{"compound": "Cs2HPO4·2H2O", "space_group": "P21/c", "method": "DFT (r2SCAN)", "S_vib(50 K) [J/(mol K)]": 50, "S_vib(100 K) [J/(mol K)]": 116, "S_vib(200 K) [J/(mol K)]": 213, "S_vib(298 K) [J/(mol K)]": 284, "S_vib(600 K) [J/(mol K)]": 445, "S_vib(1000 K) [J/(mol K)]": 588}
{"compound": "In2TeSe2", "space_group": "I41md", "method": "r2SCAN+rVV10", "S_vib(50 K) [J/(mol K)]": 48.5, "S_vib(100 K) [J/(mol K)]": 100.5, "S_vib(200 K) [J/(mol K)]": 173.5, "S_vib(298 K) [J/(mol K)]": 220.5, "S_vib(600 K) [J/(mol K)]": 306.0, "S_vib(1000 K) [J/(mol K)]": 369.5}
{"compound": "cubic Sr6SnO8", "space_group": "#225", "method": "DFT (r2SCAN)", "S_vib(50 K) [J/(mol K)]": 27, "S_vib(100 K) [J/(mol K)]": 102, "S_vib(200 K) [J/(mol K)]": 256, "S_vib(298 K) [J/(mol K)]": 378, "S_vib(600 K) [J/(mol K)]": 620, "S_vib(1000 K) [J/(mol K)]": 806}
{"compound": "1T-Gd2CCl2", "method": "r2SCAN+rVV10", "S_vib(50 K) [J/(mol K)]": 16.0, "S_vib(100 K) [J/(mol K)]": 52.0, "S_vib(200 K) [J/(mol K)]": 114.0, "S_vib(298 K) [J/(mol K)]": 157.5, "S_vib(600 K) [J/(mol K)]": 240.0, "S_vib(1000 K) [J/(mol K)]": 303.0}
{"compound": "monoclinic Mg3Se2S", "space_group": "#9", "method": "r2SCAN+rVV10", "S_vib(50 K) [J/(mol K)]": 19.8, "S_vib(100 K) [J/(mol K)]": 57.6, "S_vib(200 K) [J/(mol K)]": 127.2, "S_vib(298 K) [J/(mol K)]": 178.2, "S_vib(600 K) [J/(mol K)]": 277.2, "S_vib(1000 K) [J/(mol K)]": 352.2}
{"compound": "wurtzite AlN", "space_group": "#186", "method": "DFT (r2SCAN)", "S_vib(50 K) [J/(mol K)]": 0.2, "S_vib(100 K) [J/(mol K)]": 2.0, "S_vib(200 K) [J/(mol K)]": 10.0, "S_vib(298 K) [J/(mol K)]": 19.8, "S_vib(600 K) [J/(mol K)]": 45.8, "S_vib(1000 K) [J/(mol K)]": 69.0, "measured": "standard entropy 20.2 J/(mol K) (298.15 K, evaluated compilation)"}
{"compound": "Ba2TeSe", "space_group": "R-3m", "method": "r2SCAN+rVV10", "S_vib(50 K) [J/(mol K)]": 35.6, "S_vib(100 K) [J/(mol K)]": 87.2, "S_vib(200 K) [J/(mol K)]": 151.2, "S_vib(298 K) [J/(mol K)]": 190.0, "S_vib(600 K) [J/(mol K)]": 259.2, "S_vib(1000 K) [J/(mol K)]": 310.0}
{"compound": "monoclinic C4H3KN2O4", "space_group": "#15", "method": "r2SCAN+rVV10", "S_vib(50 K) [J/(mol K)]": 28, "S_vib(100 K) [J/(mol K)]": 74, "S_vib(200 K) [J/(mol K)]": 151, "S_vib(298 K) [J/(mol K)]": 213, "S_vib(600 K) [J/(mol K)]": 360, "S_vib(1000 K) [J/(mol K)]": 498}
{"compound": "monoclinic TlCr3S5", "space_group": "#12", "method": "DFT (r2SCAN)", "S_vib(50 K) [J/(mol K)]": 34.2, "S_vib(100 K) [J/(mol K)]": 83.7, "S_vib(200 K) [J/(mol K)]": 182.7, "S_vib(298 K) [J/(mol K)]": 258.3, "S_vib(600 K) [J/(mol K)]": 405.9, "S_vib(1000 K) [J/(mol K)]": 518.4}
{"compound": "rhombohedral CdInSbSe", "space_group": "#160", "method": "r2SCAN+rVV10", "S_vib(50 K) [J/(mol K)]": 36.8, "S_vib(100 K) [J/(mol K)]": 79.6, "S_vib(200 K) [J/(mol K)]": 139.2, "S_vib(298 K) [J/(mol K)]": 176.8, "S_vib(600 K) [J/(mol K)]": 245.6, "S_vib(1000 K) [J/(mol K)]": 296.0}
{"compound": "monoclinic Eu2HoTaO6", "space_group": "#14", "method": "DFT (r2SCAN)", "S_vib(50 K) [J/(mol K)]": 26, "S_vib(100 K) [J/(mol K)]": 80, "S_vib(200 K) [J/(mol K)]": 178, "S_vib(298 K) [J/(mol K)]": 254, "S_vib(600 K) [J/(mol K)]": 411, "S_vib(1000 K) [J/(mol K)]": 534}
{"compound": "hexagonal CsTlY2S4", "space_group": "#187", "method": "r2SCAN+rVV10", "S_vib(50 K) [J/(mol K)]": 47.2, "S_vib(100 K) [J/(mol K)]": 115.2, "S_vib(200 K) [J/(mol K)]": 222.4, "S_vib(298 K) [J/(mol K)]": 295.2, "S_vib(600 K) [J/(mol K)]": 430.4, "S_vib(1000 K) [J/(mol K)]": 532.0}
{"compound": "orthorhombic AgBiSe3", "space_group": "#63", "method": "r2SCAN+rVV10", "S_vib(50 K) [J/(mol K)]": 53.0, "S_vib(100 K) [J/(mol K)]": 114.5, "S_vib(200 K) [J/(mol K)]": 192.5, "S_vib(298 K) [J/(mol K)]": 240.5, "S_vib(600 K) [J/(mol K)]": 326.5, "S_vib(1000 K) [J/(mol K)]": 390.0}
{"compound": "monoclinic NbO2", "space_group": "#14", "method": "DFT (r2SCAN)", "S_vib(50 K) [J/(mol K)]": 1.5, "S_vib(100 K) [J/(mol K)]": 9.0, "S_vib(200 K) [J/(mol K)]": 30.0, "S_vib(298 K) [J/(mol K)]": 50.1, "S_vib(600 K) [J/(mol K)]": 94.8, "S_vib(1000 K) [J/(mol K)]": 131.1, "measured": "NbO2 (I41/a): standard entropy 54.5 J/(mol K) (298 K)"}
{"compound": "triclinic CuTa2F12", "space_group": "#2", "method": "r2SCAN+rVV10", "S_vib(50 K) [J/(mol K)]": 46, "S_vib(100 K) [J/(mol K)]": 129, "S_vib(200 K) [J/(mol K)]": 278, "S_vib(298 K) [J/(mol K)]": 390, "S_vib(600 K) [J/(mol K)]": 622, "S_vib(1000 K) [J/(mol K)]": 807}
{"compound": "triclinic Ca2Co3O8", "space_group": "#2", "method": "r2SCAN+U", "S_vib(50 K) [J/(mol K)]": 6, "S_vib(100 K) [J/(mol K)]": 34, "S_vib(200 K) [J/(mol K)]": 114, "S_vib(298 K) [J/(mol K)]": 195, "S_vib(600 K) [J/(mol K)]": 382, "S_vib(1000 K) [J/(mol K)]": 540}
{"compound": "Ga4Al2O9", "space_group": "P-3c1", "method": "DFT (r2SCAN)", "S_vib(50 K) [J/(mol K)]": 6, "S_vib(100 K) [J/(mol K)]": 33, "S_vib(200 K) [J/(mol K)]": 123, "S_vib(298 K) [J/(mol K)]": 214, "S_vib(600 K) [J/(mol K)]": 429, "S_vib(1000 K) [J/(mol K)]": 609}
{"compound": "Sc3P", "space_group": "Pnma", "method": "DFT (r2SCAN)", "S_vib(50 K) [J/(mol K)]": 6.4, "S_vib(100 K) [J/(mol K)]": 29.6, "S_vib(200 K) [J/(mol K)]": 77.6, "S_vib(298 K) [J/(mol K)]": 112.4, "S_vib(600 K) [J/(mol K)]": 179.2, "S_vib(1000 K) [J/(mol K)]": 229.6}
{"compound": "trigonal CaPdF6", "space_group": "#163", "method": "DFT (r2SCAN)", "S_vib(50 K) [J/(mol K)]": 20.8, "S_vib(100 K) [J/(mol K)]": 60.8, "S_vib(200 K) [J/(mol K)]": 136.8, "S_vib(298 K) [J/(mol K)]": 197.6, "S_vib(600 K) [J/(mol K)]": 321.6, "S_vib(1000 K) [J/(mol K)]": 420.0}
{"compound": "monoclinic MgB12C2", "space_group": "#15", "method": "DFT (r2SCAN)", "S_vib(50 K) [J/(mol K)]": 0, "S_vib(100 K) [J/(mol K)]": 8, "S_vib(200 K) [J/(mol K)]": 38, "S_vib(298 K) [J/(mol K)]": 87, "S_vib(600 K) [J/(mol K)]": 248, "S_vib(1000 K) [J/(mol K)]": 411}
{"compound": "monoclinic Li2MnSiO4", "space_group": "#7", "method": "r2SCAN+U", "S_vib(50 K) [J/(mol K)]": 5.6, "S_vib(100 K) [J/(mol K)]": 24.0, "S_vib(200 K) [J/(mol K)]": 73.6, "S_vib(298 K) [J/(mol K)]": 121.6, "S_vib(600 K) [J/(mol K)]": 234.4, "S_vib(1000 K) [J/(mol K)]": 328.8}
{"compound": "orthorhombic ScPoBr", "space_group": "#59", "method": "r2SCAN+rVV10", "S_vib(50 K) [J/(mol K)]": 24.0, "S_vib(100 K) [J/(mol K)]": 57.0, "S_vib(200 K) [J/(mol K)]": 101.7, "S_vib(298 K) [J/(mol K)]": 129.9, "S_vib(600 K) [J/(mol K)]": 181.5, "S_vib(1000 K) [J/(mol K)]": 219.3}
{"compound": "Suzuki-type Li6MgCl8", "space_group": "Fm-3m", "method": "DFT (r2SCAN)", "S_vib(50 K) [J/(mol K)]": 28, "S_vib(100 K) [J/(mol K)]": 126, "S_vib(200 K) [J/(mol K)]": 312, "S_vib(298 K) [J/(mol K)]": 444, "S_vib(600 K) [J/(mol K)]": 694, "S_vib(1000 K) [J/(mol K)]": 884}
{"compound": "cubic CuFe5O8", "space_group": "#216", "method": "r2SCAN+U", "S_vib(50 K) [J/(mol K)]": 13, "S_vib(100 K) [J/(mol K)]": 56, "S_vib(200 K) [J/(mol K)]": 164, "S_vib(298 K) [J/(mol K)]": 263, "S_vib(600 K) [J/(mol K)]": 476, "S_vib(1000 K) [J/(mol K)]": 647}
{"compound": "tetragonal ordered Ba0.5Ca0.5ScF5", "space_group": "#139", "method": "DFT (r2SCAN)", "S_vib(50 K) [J/(mol K)]": 10.5, "S_vib(100 K) [J/(mol K)]": 39.9, "S_vib(200 K) [J/(mol K)]": 107.1, "S_vib(298 K) [J/(mol K)]": 162.4, "S_vib(600 K) [J/(mol K)]": 273.7, "S_vib(1000 K) [J/(mol K)]": 360.5}
{"compound": "cubic PbSe2", "space_group": "#205", "method": "r2SCAN+rVV10", "S_vib(50 K) [J/(mol K)]": 39.0, "S_vib(100 K) [J/(mol K)]": 76.2, "S_vib(200 K) [J/(mol K)]": 122.7, "S_vib(298 K) [J/(mol K)]": 151.5, "S_vib(600 K) [J/(mol K)]": 203.1, "S_vib(1000 K) [J/(mol K)]": 241.2}
{"compound": "orthorhombic VO2", "space_group": "#61", "method": "r2SCAN+U", "S_vib(50 K) [J/(mol K)]": 0.9, "S_vib(100 K) [J/(mol K)]": 6.9, "S_vib(200 K) [J/(mol K)]": 26.4, "S_vib(298 K) [J/(mol K)]": 45.6, "S_vib(600 K) [J/(mol K)]": 89.1, "S_vib(1000 K) [J/(mol K)]": 125.4, "measured": "VO2 (alpha, monoclinic, P21/c): standard entropy 51.5 J/(mol K) (298 K)"}
{"compound": "tetragonal Pd5ZnP", "space_group": "#123", "method": "DFT (r2SCAN)", "S_vib(50 K) [J/(mol K)]": 27.3, "S_vib(100 K) [J/(mol K)]": 86.8, "S_vib(200 K) [J/(mol K)]": 182.0, "S_vib(298 K) [J/(mol K)]": 245.7, "S_vib(600 K) [J/(mol K)]": 364.0, "S_vib(1000 K) [J/(mol K)]": 452.9}
{"compound": "hexagonal Ga2S3", "method": "DFT (r2SCAN)", "S_vib(50 K) [J/(mol K)]": 14.5, "S_vib(100 K) [J/(mol K)]": 44.5, "S_vib(200 K) [J/(mol K)]": 100.0, "S_vib(298 K) [J/(mol K)]": 141.5, "S_vib(600 K) [J/(mol K)]": 223.5, "S_vib(1000 K) [J/(mol K)]": 286.0, "measured": "Ga2S3 (Cc): standard entropy 34 cal/(mol K) (298 K)"}
{"compound": "Hf2ZrPt4Sb4", "space_group": "I-42m", "method": "DFT (r2SCAN)", "S_vib(50 K) [J/(mol K)]": 48, "S_vib(100 K) [J/(mol K)]": 153, "S_vib(200 K) [J/(mol K)]": 311, "S_vib(298 K) [J/(mol K)]": 415, "S_vib(600 K) [J/(mol K)]": 602, "S_vib(1000 K) [J/(mol K)]": 741}
{"compound": "monoclinic PbInBr3", "space_group": "#11", "method": "r2SCAN+rVV10", "S_vib(50 K) [J/(mol K)]": 77.0, "S_vib(100 K) [J/(mol K)]": 148.5, "S_vib(200 K) [J/(mol K)]": 230.5, "S_vib(298 K) [J/(mol K)]": 279.5, "S_vib(600 K) [J/(mol K)]": 366.0, "S_vib(1000 K) [J/(mol K)]": 429.5}
{"compound": "tetragonal KMnP", "space_group": "#129", "method": "DFT (r2SCAN)", "S_vib(50 K) [J/(mol K)]": 7.8, "S_vib(100 K) [J/(mol K)]": 30.0, "S_vib(200 K) [J/(mol K)]": 68.7, "S_vib(298 K) [J/(mol K)]": 95.7, "S_vib(600 K) [J/(mol K)]": 146.1, "S_vib(1000 K) [J/(mol K)]": 183.9}